First-principles data

cubic intermetallic RhZn3Ga (P213) by r2SCAN => bulk modulus 130 GPa
BaAu2F12 (P1) by r2SCAN+rVV10 => bulk modulus 20 GPa
monoclinic BaSrCa2Te4 (barium strontium calcium telluride) (P2/m) by r2SCAN+rVV10 => bulk modulus 38 GPa
rhombohedral AlGa6BeCu8Sc8Li7 (R3m) by PBEsol => bulk modulus 86 GPa
α-B, at 2.5 GPa by PET-OMAD-S (machine-learned potential) => bulk modulus 203 GPa; vs measured: B (phase not stated) at ambient pressure: bulk modulus = 178 GPa
monoclinic intermetallic PdPtBi4 (P21/c) by r2SCAN+rVV10 => bulk modulus 90 GPa
tetragonal TiRu5Si4 (titanium ruthenium silicide) (P4/mmm) by MACE-MPA-0 (machine-learned potential) => bulk modulus 284 GPa
cubic Cs2MgSnCl6 (cesium magnesium tin chloride) (Fm-3m) by r2SCAN => bulk modulus 31 GPa
tetragonal intermetallic Pd8Ga (I4/mmm) by r2SCAN => bulk modulus 183 GPa
Sr3Ga4Ge2 (C2/m) by r2SCAN => bulk modulus 51 GPa
norsethite BaMgC2O6 (R-3c) by r2SCAN => bulk modulus 78 GPa; vs measured: bulk modulus = 66.2 GPa (single crystal, single-crystal X-ray diffraction in a diamond-anvil cell)
Y4GeN3 (P63/mmc) by r2SCAN => bulk modulus 133 GPa
Si2ON2 (Cmc21) by PBE => bulk modulus 131 GPa
rhombohedral KNaSn2Br6 (potassium sodium tin bromide) (R3) by PBEsol => bulk modulus 19 GPa
Ho2MgGe2 (P4/mbm) by r2SCAN => bulk modulus 81 GPa
rhombohedral intermetallic Ta2NiBe3 (R-3m) by r2SCAN => bulk modulus 189 GPa
monoclinic intermetallic Ni2RhIr (Cm) by r2SCAN => bulk modulus 235 GPa
monoclinic intermetallic NiCuZn4 (C2/m) by r2SCAN => bulk modulus 129 GPa
Ba2MgAl2As4 (C2/m) by r2SCAN => bulk modulus 49 GPa
trigonal Cu2TeSe6 (P-31m) by PBEsol => bulk modulus 80 GPa
monoclinic AuV2Te6 (gold vanadium telluride) (C2/m) by r2SCAN+rVV10 => bulk modulus 40 GPa
orthorhombic intermetallic Ta6Cr5Mn (Immm) by r2SCAN => bulk modulus 212 GPa
monoclinic ordered Sn0.5Ge0.5S (P21/c) by r2SCAN+rVV10 => bulk modulus 33 GPa
CuTaS3 (Pnma) by r2SCAN+rVV10 => bulk modulus 55 GPa